{"compound": "In2TlRbI4", "space_group": "P2/m, No. 10", "method": "optB88-vdW", "bulk modulus [GPa]": 15}
{"compound": "IrRhLa3", "space_group": "C2/m, No. 12", "method": "r²SCAN", "bulk modulus [GPa]": 56}
{"compound": "hexagonal La(0001)/chalcopyrite AgInTe2(001) stack", "method": "r2SCAN+rVV10", "shortest distance across [Å]": 3.04, "interface dipole [eV]": -1.70}
{"compound": "Sn2Ag4Mg3", "space_group": "C2/m, No. 12", "method": "r²SCAN", "absorption of a small sphere in water (400 to 700 nm) [μm²/μm³]": 12, "absorption of a small sphere in water (700 to 1350 nm) [μm²/μm³]": 4.4}
{"compound": "KHoC2O6", "space_group": "C2/c, No. 15", "method": "r²SCAN", "mean on site force constant (K) [N/m]": 42, "mean on site force constant (Ho) [N/m]": 238, "mean on site force constant (C) [N/m]": 907, "mean on site force constant (O) [N/m]": 397}
{"compound": "Al4Zr5La", "space_group": "P4/mmm, No. 123", "method": "PET-OMat-S (machine-learned potential)", "shear modulus (Hill average) [GPa]": 38.02, "Young's modulus (Hill average) [GPa]": 98.61, "elastic constant C11 [GPa]": 122.7, "elastic constant C12 [GPa]": 62.04, "elastic constant C13 [GPa]": 60.02, "elastic constant C33 [GPa]": 118.7}
{"compound": "ZrSiO4", "space_group": "I41/amd", "system": "F on O's site next to P on Si's site", "method": "HSE06", "remark": "some electrons of F_O–P_Si(-4) may be the host's own", "transition level above valence band (0/-4) [eV]": 5.99, "transition level below conduction band (0/-4) [eV]": 0.46}
{"compound": "Li2TeI6", "space_group": "R-3, No. 148", "method": "r2SCAN+rVV10", "mean electron mass [m_e]": 2.70}
{"compound": "PtCuBa3O6", "space_group": "C2/c, No. 15", "method": "r2SCAN + spin-orbit coupling", "orbital moments (spins along [1 0 0.38], Cu) [μB]": 0.021, "orbital moments (spins along [−0.16 0 1], Cu) [μB]": 0.021}
{"compound": "V6Cu7O19", "space_group": "P-1, No. 2", "method": "r2SCAN+U+rVV10", "net moment [μB/atom]": 0.00}
{"compound": "La3Se4", "space_group": "I-43d, No. 220", "method": "r2SCAN+D4", "energy of formation [eV/atom]": -2.32, "expt.": "formation enthalpy = -1340 kJ/mol (298 K)"}
{"compound": "Ti2CrF9", "space_group": "C2, No. 5", "method": "r2SCAN+U shifted to the HSE06 gap", "calculated onset above band gap [eV]": 0.60, "onset of direct absorption at 10 per μm [eV]": 3.31, "direct absorption at 589 nm [per μm]": 0.00, "efficiency of an ideal solar cell 0.5 μm thick by direct absorption [%]": 1.3}
{"compound": "La2NiRh3Sb4", "space_group": "P-4m2", "method": "r²SCAN", "states at the Fermi level per eV per atom of its element (La 5d)": 0.68, "states at the Fermi level per eV per atom of its element (La 4f)": 0.12, "states at the Fermi level per eV per atom of its element (Ni 3d)": 0.83, "states at the Fermi level per eV per atom of its element (Rh 4d)": 0.59, "states at the Fermi level per eV per atom of its element (Sb 5s)": 0.072, "states at the Fermi level per eV per atom of its element (Sb 5p)": 0.33}
{"compound": "Sr2LuBiO6", "space_group": "P21/c", "method": "r²SCAN", "highest polar longitudinal frequency [cm-1]": 641}
{"compound": "Mo3GaC2", "space_group": "P63/mmc", "system": "on the lattice of Nb3GaC2", "method": "OFR2", "density of states within about 0.4 eV of the Fermi level [states/eV per atom]": 0.727}
{"compound": "lutetium oxysulfide", "space_group": "P-3m1, No. 164", "method": "r2SCAN shifted to the HSE06 gap", "refractive index at long wavelengths": 2.21, "electronic permittivity": 4.87, "refractive index at 589 nm": 2.26, "birefringence at long wavelengths": 0.002, "birefringence at 589 nm": 0.004, "Abbe number": 32}
{"compound": "Ag2PdMg5", "space_group": "Pbam, No. 55", "method": "r²SCAN", "unscreened plasma energy of free electrons [eV]": 6.97, "least unscreened plasma energy over polarisations [eV]": 6.75, "lowest plasmon [eV]": 9.42, "plasmonic quality −ε1/ε2 at 633 nm": 1.7, "sunlight absorbed by an opaque piece [%]": 19, "daylight through a 10 nm film [%]": 30}
{"compound": "C9H5Cl2NO", "space_group": "P2/c, No. 13", "method": "r2SCAN+rVV10", "energy above hull [meV/atom]": 282, "cohesive energy [eV/atom]": 5.21, "density [g/cm³]": 1.75}
{"compound": "Cu2TlTe3", "space_group": "Cc, No. 9", "method": "r2SCAN+rVV10", "energy of formation [eV/atom]": -0.12}
{"compound": "FeLuSr3O6", "space_group": "R-3c, No. 167", "method": "r2SCAN+U", "distance to the next valence band of its spin [eV]": 0.00}
{"compound": "InAuTi2", "space_group": "P4/mmm, No. 123", "method": "r²SCAN", "states at the Fermi level [per eV per atom]": 0.55}
{"compound": "Sr2GeSiN4", "space_group": "I-4, No. 82", "method": "r²SCAN", "hole mass (harmonic mean over directions) [m_e]": 1.315}
{"compound": "Ni3Te4", "space_group": "R-3m, No. 166", "method": "r2SCAN+rVV10", "shear modulus [GPa]": 22, "Young's modulus [GPa]": 59}
{"compound": "Co4NbTi2Ge4", "space_group": "Immm, No. 71", "system": "+0.75% biaxial strain in the (010) plane", "method": "PET-OMAD-S (machine-learned potential)", "volume [Å³/atom]": 13.5}
{"compound": "ZnP2S6", "space_group": "C2/c", "system": "at 600 K", "method": "r²SCAN", "frequency below which heat is carried in 100 nm grains (50%) [cm-1]": 43, "frequency below which heat is carried in 100 nm grains (90%) [cm-1]": 203}
{"compound": "InAgGeTe4", "space_group": "I-4, No. 82", "system": "electron carriers", "method": "HSE06 + spin-orbit coupling", "Seebeck coefficient at 300 K (doping 1e+18 per cm³) [μV/K]": -438, "Seebeck coefficient at 300 K (doping 1e+19 per cm³) [μV/K]": -250, "Seebeck coefficient at 300 K (doping 1e+20 per cm³) [μV/K]": -119, "Seebeck coefficient at 300 K (doping 1e+21 per cm³) [μV/K]": -49}
{"compound": "hexagonal HfB2(11-20) on a tetragonal Cu2ZnGeSe4(001) substrate", "method": "r2SCAN+rVV10 with HSE06 band edges", "remark": "this method failed a lab check: a barrier's change between two metals on one substrate", "electron barrier [eV]": 0.37, "hole barrier [eV]": 0.42}
{"compound": "NaSr3Be3(BO3)3F4", "space_group": "R3m", "system": "holes", "method": "r2SCAN + spin-orbit coupling", "Seebeck coefficient at 900 K (doping 1e+18 per cm³) [μV/K]": 740, "Seebeck coefficient at 900 K (doping 1e+19 per cm³) [μV/K]": 541, "Seebeck coefficient at 900 K (doping 1e+20 per cm³) [μV/K]": 344, "Seebeck coefficient at 900 K (doping 1e+21 per cm³) [μV/K]": 150}
{"compound": "Al3PdTa2", "space_group": "P63/mmc, No. 194", "system": "neutral antisite palladium on the aluminum sublattice, 36-atom cell, from the pure elements", "method": "MACE-MPA-0 (machine-learned potential)", "defect formation energy [eV]": -0.52}
{"compound": "Sc5Ge3", "space_group": "P63/mcm, No. 193", "method": "r²SCAN", "thermal expansion at 300 K (a) [ppm/K]": 8.7, "thermal expansion at 300 K (b) [ppm/K]": 8.7, "thermal expansion at 300 K (c) [ppm/K]": 14.8}
{"compound": "PrNiGa2", "space_group": "Cmmm", "method": "r²SCAN", "energy of formation [eV/atom]": -0.68}
{"compound": "TiSiAs", "space_group": "P4/nmm, No. 129", "method": "r²SCAN", "mean interband ε2 from 800 to 2500 nm": 15}